ZrAsBr in Pmmn, no. 59 / r2SCAN+rVV10 / calculated smallest valence-to-conduction band separation at the same k-point: 0.68 eV
chalcopyrite BeCN2 in I-42d / HSE06 / calculated smallest valence-to-conduction band separation at the same k-point: 5.18 eV
K3TaSe4 in I-43m, no. 217 / HSE06 / calculated smallest valence-to-conduction band separation at the same k-point: 2.87 eV / mass per unit volume: 3.83 g/cm³
Tm6UO12 in R-3, no. 148 / r2SCAN (remark: 4f levels left out) / calculated smallest valence-to-conduction band separation at the same k-point: 2.16 eV
LiCaP in Pnma, no. 62 / r2SCANh / calculated smallest valence-to-conduction band separation at the same k-point: 2.16 eV / mass per unit volume: 2.27 g/cm³ / decomposition energy (negative if stable): -81 meV atom⁻¹
Sr2La2N3H in R-3m, no. 166 / HSE06 / calculated smallest valence-to-conduction band separation at the same k-point: 1.61 eV / mass per unit volume: 5.41 g/cm³ / decomposition energy (negative if stable): 6 meV atom⁻¹
CaTiSiO5 in Cmme, no. 67 / r2SCAN / calculated smallest valence-to-conduction band separation at the same k-point: 3.71 eV
Rb2LiScSb2 in Ibam / HSE06 / calculated smallest valence-to-conduction band separation at the same k-point: 1.53 eV
AgPS3 in C2/m, no. 12 / HSE06 / calculated smallest valence-to-conduction band separation at the same k-point: 2.64 eV
Hg2WO4 in C2/c, no. 15 / r2SCAN+U / calculated smallest valence-to-conduction band separation at the same k-point: 2.72 eV
LiBe2AlTe4 in I-42m, no. 121 / HSE06 / calculated smallest valence-to-conduction band separation at the same k-point: 2.85 eV
Th(SO4)(SeO4) in I-4m2, no. 119 / HSE06 / calculated smallest valence-to-conduction band separation at the same k-point: 6.29 eV
La3Ti2N5I2 in I4/mmm, no. 139 / r2SCANh / calculated smallest valence-to-conduction band separation at the same k-point: 2.09 eV / mass per unit volume: 5.86 g/cm³ / decomposition energy (negative if stable): -111 meV atom⁻¹
AlNbSe4Br4 in P-1, no. 2 / HSE06 / calculated smallest valence-to-conduction band separation at the same k-point: 0.48 eV
CaBi2Te4 in R-3m, no. 166 / HSE06 / calculated smallest valence-to-conduction band separation at the same k-point: 1.15 eV
MnFeF5·2H2O in Imma / r2SCAN+U / calculated smallest valence-to-conduction band separation at the same k-point: 1.59 eV
CsCuMgSe2 in I-4m2 / HSE06 / calculated smallest valence-to-conduction band separation at the same k-point: 2.62 eV / mass per unit volume: 4.69 g/cm³
Sr3As2O3Te3 in R3m / HSE06 / calculated smallest valence-to-conduction band separation at the same k-point: 1.90 eV
GaTeCl in Pmn21 / HSE06 / calculated smallest valence-to-conduction band separation at the same k-point: 3.37 eV
Rb2Pt3O4 in Fmmm, no. 69 / HSE06 / calculated smallest valence-to-conduction band separation at the same k-point: 2.91 eV / mass per unit volume: 8.07 g/cm³
AgNiF3 in Cmcm, no. 63 / HSE06 / calculated smallest valence-to-conduction band separation at the same k-point: 3.97 eV
KReO4 in I41/amd, no. 141 / r2SCAN+rVV10 / calculated smallest valence-to-conduction band separation at the same k-point: 4.69 eV
NiSeO4 in Cmcm, no. 63 / r2SCAN+U / calculated smallest valence-to-conduction band separation at the same k-point: 3.64 eV
NH4Cl in P-43m / r2SCAN+rVV10 / calculated smallest valence-to-conduction band separation at the same k-point: 5.78 eV
Pr(OH)3 in P63/m, no. 176 / HSE06 (remark: 4f levels left out) / calculated smallest valence-to-conduction band separation at the same k-point: 5.41 eV
Er(OH)2Cl in P21/m, no. 11 / HSE06 (remark: 4f levels left out) / calculated smallest valence-to-conduction band separation at the same k-point: 6.24 eV
RbClO4 in Pnma / HSE06 / calculated smallest valence-to-conduction band separation at the same k-point: 7.87 eV
cubic RbPbCl3 / HSE06 / calculated smallest valence-to-conduction band separation at the same k-point: 2.83 eV / mass per unit volume: 3.61 g/cm³ / decomposition energy (negative if stable): 40 meV atom⁻¹
GaAl3O6 in Pmn21, no. 31 / HSE06 / calculated smallest valence-to-conduction band separation at the same k-point: 5.90 eV [lab value: GaAl3O6 (alloy, R-3c): band gap 7.88 eV (film, XPS energy-loss onset)]
Be4Br3F5 in P1, no. 1 / HSE06 / calculated smallest valence-to-conduction band separation at the same k-point: 6.66 eV / mass per unit volume: 2.79 g/cm³ / decomposition energy (negative if stable): 39 meV atom⁻¹
TaTcTe4 in Pc, no. 7 / HSE06 / calculated smallest valence-to-conduction band separation at the same k-point: 1.21 eV
GeBPO6 in P1 / HSE06 / calculated smallest valence-to-conduction band separation at the same k-point: 6.83 eV / mass per unit volume: 3.54 g/cm³